Simulation summary

Within HSE06, Sn3Cs2Se7 (P1) is found to have a calculated smallest direct gap of 1.70 eV. Within r2SCAN, GaCo6Fe (P-6m2) is found to have a total magnetic moment per atom of 1.64 μB/atom. SnMgP (P4/nmm) was studied in MACE-MPA-0 (machine-learned potential), where its cell volume per atom equals 22.9 Å3/atom. Sn4LiCs3 (Cmcm) was studied in HSE06, where its calculated E_g equals 0.56 eV. ScInN2 (P-4m2) was studied in PBEsol, where its total (electronic + ionic) dielectric constant equals 12.3. Na2Ca(CO3)2 (P1) (temperature: 800) was studied in PET-MAD, by heating in classical dynamics, where its transition temperature T_tr for the first symmetry change of the mean structure (uMLIP molecular dynamics) equals 125 K. LiBaBr3 (Ama2) was studied in r²SCAN+rVV10, where its cell volume per atom equals 28.8 Å3/atom. Cr2AlLiN4 (Pnnm) was studied in r2SCAN, where its total magnetic moment per atom equals 0.00 μB/atom. Within r2SCAN, HfSiC2 (R3m) (in the TiSiC2 lattice) (remark: doubtful) is found to have an electron band mass of 0.47 m0. Within r2SCAN, ZnNaF3 (Pnma) is found to have a density of 4.18 g/cm3, an energy relative to competing phases of -28 meV per atom and an E_coh of 3.81 eV atom⁻¹. Within r²SCAN+U, MoHfCa2O6 (P2_1/c) is found to have a highest magnetic moment on any atom of 1.11 μB, a magnetisation μ_0M of 0.00 T and an energy gain of the FM state over the most stable alternative spin configuration of -2 meV per magnetic atom. Within PBEsol, LiBSiO4 (I-4) ((001) biaxial strain, ε = -0.8%) is found to have an energy difference ΔE with respect to the unstrained lattice of 0.730 meV per atom and an average in-plane normal stress (+ tensile, − compressive) of -1.172 GPa. Within r²SCAN+rVV10, NiLiF3 (R-3) is found to have a ΔH_f of -2.62 eV atom⁻¹. NaYZrS4 (Imma) was studied in r2SCAN, where its cell volume per atom equals 25.0 Å3/atom. Mg4SrSi (Cmcm) was studied in r2SCAN, where its total magnetic moment per atom equals 0.00 μB/atom. Within r²SCAN+rVV10, Nb2BS (P6_3/mmc) is found to have a total magnetic moment per atom of 0.00 μB/atom. Within PBEsol, In3P2As (I-4m2) is found to have a calculated lowest direct band-gap energy E_dir of 0.219 eV. Cs3Pb2I2Cl5 (I4/mmm) was studied in HSE06, where its calculated E_g equals 2.97 eV. Within r²SCAN, for the best-conducting or the mean polarisation, CaNiCu4 (P-6m2) is found to have a ħω_p of the lowest plasmon (most conductive polarisation or polarisation average) of 8.62 eV. Within r²SCAN+rVV10 fit to orders, FeLi3Se2I2 (P-4m2) (transition: Néel) is found to have a Curie-Weiss temperature from energy mapping of -1846 K, a magnon bandwidth W from a fit to the energies of magnetic configurations of 148 meV and a spin-wave velocity v_sw from exchange constants fitted to different magnetic orders of 56.3 km s⁻¹. Within r²SCAN+rVV10, SrSn2As2 (R-3m) is found to have a cell volume per atom of 27.5 Å3/atom. When it is measured, the volume is 27.27 Å³/atom (diffraction). Within r2SCAN, NiSrSb (P6_3/mmc) is found to have a ΔH_f of -0.72 eV atom⁻¹. Within HSE06, UCs2O4 (I4/mmm) is found to have a calculated smallest direct gap of 3.81 eV. Within r2SCAN, VZnNaO4 (I-4) is found to have a total (electronic + ionic) dielectric constant of 6.4. Within r2SCAN, Bi3Ca3Ba2O12 (P-62m) is found to have a ΔH_f of -2.15 eV atom⁻¹. Within HSE06, Sc2CaO4 (Pnma) is found to have a calculated smallest direct gap of 5.25 eV and a density of 3.92 g/cm3. When Sc2CaO4 (Pnma) is measured, the density is 3.89 g/cm³. CaP2O4F4 (C2/c) was studied in r2SCAN, where its ΔH_f equals -2.93 eV atom⁻¹. HfS2 (P-3m1) was studied in r2SCAN, where its cell volume per atom equals 23.6 Å3/atom. SnGeO3 (R-3) was studied in HSE06, where its calculated smallest direct gap equals 4.04 eV. Within r2SCAN, face-centered cubic Pd ((001) biaxial strain, ε = +2.25%) is found to have a resistivity–mean free path product in the basal plane of 4.402 10⁻¹⁶ Ω m², a c-axis resistivity scaling figure of merit (ρ_0λ) of 4.449 10⁻¹⁶ Ω m², an energy difference ΔE with respect to the unstrained lattice of 3.061 meV per atom and an average in-plane normal stress (+ tensile, − compressive) of 1.151 GPa. AcBO3 (R3m) was studied in r2SCAN, where its electronic contribution to the dielectric constant equals 3.48, its wavenumber of the lowest optical phonon at the Γ point equals 150 1/cm, its highest optical phonon frequency for q → 0 including the nonanalytic term equals 1375 1/cm and its average polar-mode frequency ⟨ω⟩ equals 187 1/cm. GaTaIr2 (I4/mmm) was studied in PBEsol, where its total magnetic moment per atom equals 0.00 μB/atom.